r2SCAN predicts that monoclinic magnesium nickel hydride (Mg2NiH4) (C2/c) has an ε_∞ of 6.69, an ionic permittivity of 9.78, a refractive index of 2.59, a birefringence of 0.019, a sub-bandgap reflectance of 0.196 and an electronic polarizability α_e of 10.4 Å³ per formula unit.

r2SCAN gives monoclinic Co3AuIn5Sn3 (Cm) a formation energy from the elements of 0.00 eV per atom.

DSH gives C4H12Br4FeP (F-43m) (+2% biaxial strain in the (001) plane, other dimensions held) a calculated energy gap of 6.04 eV.

PBEsol+DMFT at 600 K with a fixed double counting predicts that Zr5NbC5 (C2/m) has a magnetic-ion character at the poorer band edge in DMFT, set to 0 if gapless or if a wide band determines the gap of 0.00 %.

r2SCAN predicts that rhombohedral MnScSe3 (R-3) has an electric field gradient V_zz at Mn of 0.08 ×10²¹ V/m², an asymmetry parameter η of the Mn EFG tensor of 0.00, a size of the Mn NMR quadrupolar coupling C_Q of 0.666 MHz, a highest Mn NQR frequency of 0.200 MHz, an electric field gradient V_zz at Sc of 0.10 ×10²¹ V/m² and an asymmetry parameter η of the Sc EFG tensor of 0.00.

HISS predicts that the (010) facet of monoclinic Pd3Au4Cu (C2/m) (10.0 Å thick layer) has a calculated energy gap of 0.00 eV.

r2SCAN predicts that monoclinic La6PdAu2C (P21/c) has an Au 5d orbital occupancy per atom of 9.5, an Au 5d-band center vs. E_F (occupied states) of -4.91 eV, a C 2p orbital occupancy per atom of 3.1 and a C 2p-band center vs. E_F (occupied states) of -1.86 eV.

When unstrained MgSO4 (phase not stated) is measured, the refractive index is 1.56 (293 K). HSE06+BSE gives tetragonal magnesium sulphate (MgSO4) (I-4) (uniaxial strain ∥ [001]: +1%) a lowest direct exciton binding energy of 2.026 eV and an index of refraction at 589 nm (excitons included) of 1.492.

PBEsol gives the point defect Ti_Nb in rhombohedral Ta2NbWC3 (R3m) (substitution level 1/4) an electronic density of states near the Fermi level (within about 0.4 eV) of 0.394 states/eV per atom.

r2SCAN+rVV10 predicts that the (101) facet of orthorhombic Sr2MnSb2 (Pnma) (terminated by 2 Sr, with 2 Mn, 2 Sr, Sb, 2 Sb, 2 Sr, 2 Sb, Sr2Sb2, SrSb2 and MnSb3 beneath) has a local moment on the manganese atoms nearest the surface of 4.19 Bohr magnetons.

r2SCAN with HSE06 band edges gives the point defect Vac_F in orthorhombic La3NbO4Se2F2 (Pnma) (Wyck. 4c, x/a = 0.06, y/b = 0.25, z/c = 0.83) (remark: further charges may be stable; By its imaginary polar vibration the perfect crystal would distort at 0 K, and these numbers are for the undistorted form) a number of unpaired electrons in the +1 charge state of 0.00 and a number of unpaired electrons in the 0 charge state of 1.

r2SCAN predicts that triclinic GdRuO4 (P-1) (T = 600 K) has a 50% thermal conductivity accumulation frequency at 100 nm grain size of 63 cm-1 and a 90% thermal conductivity accumulation frequency at 100 nm grain size of 283 cm-1.

HSE06+BSE predicts that monoclinic BaHBrCl (Pm) ((001) biaxial strain, ε_∥ = +1%, ε_⊥ = 0) has a lowest direct exciton binding energy of 0.726 eV and an index of refraction at 589 nm (excitons included) of 1.932.

r2SCAN predicts that amorphous Fe0.74B0.13Sc0.13 (remark: a learned potential made the glass) has a density d of 6.49 g/cm^3.

r2SCAN+rVV10 predicts that amorphous Zn53Sn34W13 oxide (remark: a learned potential made the glass; this method failed its lab check; its conductivities tend to be low) has a κ_AF(300 K) of 0.712 W/(m·K) and a thermal diffusivity (300 K) of 0.282 mm²/s.

r2SCAN+rVV10 shifted to the HSE06 gap predicts that monoclinic C15H13N5O2 (Pc) has a refractive index in the long-wavelength limit of 1.83, an ε_∞ of 3.34, a refractive index at a wavelength of 589 nm of 1.91, an optical birefringence (λ → ∞) of 0.289, a birefringence at 589 nm of 0.348 and a constringence of 13.

HSE06 gives the Ca 2p3/2 core level of rhombohedral Ca4PdO6 (R-3c) a core-electron binding energy (CEBE) measured from the VB top of 342.75 eV.

r2SCAN+rVV10 predicts that MgCu2-type YPt2(111)/orthorhombic SrV2O6(001) (remark: this method failed a lab check: work of separation) has a work of separation of 2.78 J m⁻².

r2SCAN predicts that SnPN3 (P21) has a shear modulus of elasticity of 63 GPa and a Young modulus of 150 GPa.

MACE-MPA-0 (machine-learned potential) gives tetragonal Zr8AgAuGa2 (P422) a V/N of 21.1 Å³ per atom.

HSE06 predicts that the point defect Zn_Al in amorphous O-Al-Hf (25 at.% Al and 12.5 at.% Hf, balance O) (mean across sites) (remark: this method missed its lab check; a learned potential made the glass; only 2 of 6 sites gave a value) has an ε_vert(-1→0) − E_VBM of 0.01 eV and a -1 → 0 charge transition level below the conduction band bottom, atoms fixed in the relaxed structure of charge state -1 of 5.73 eV.

In experiments on Gd3WO6(BO3) (P63), the ordered moment is 7 μB (for Gd, 0.4 K, SQUID magnetometry). r2SCAN gives Gd3WO6(BO3) (P63) (remark: the magnetic order is undecided) a largest local moment of 6.86 Bohr magnetons, a saturation magnetic polarisation J_s of 0.48 T and an energy by which FM order is favored over the best competing order of 0.0 meV per magnetic atom.

r2SCAN+rVV10 gives hexagonal CsNb6I11 (P6322) a formation energy from the elements of -0.72 eV per atom.

r2SCAN predicts that monoclinic silicon pyrophosphate has a Pugh's ductility index (B/G) of 0.88, a compressional wave velocity of 7.47 km/s, a v_t of 5.02 km/s, an average acoustic velocity of 5.48 km/s, a Debye temp. of 736 K and a minimum lattice thermal conductivity κ_min of 2.0 W/(m·K).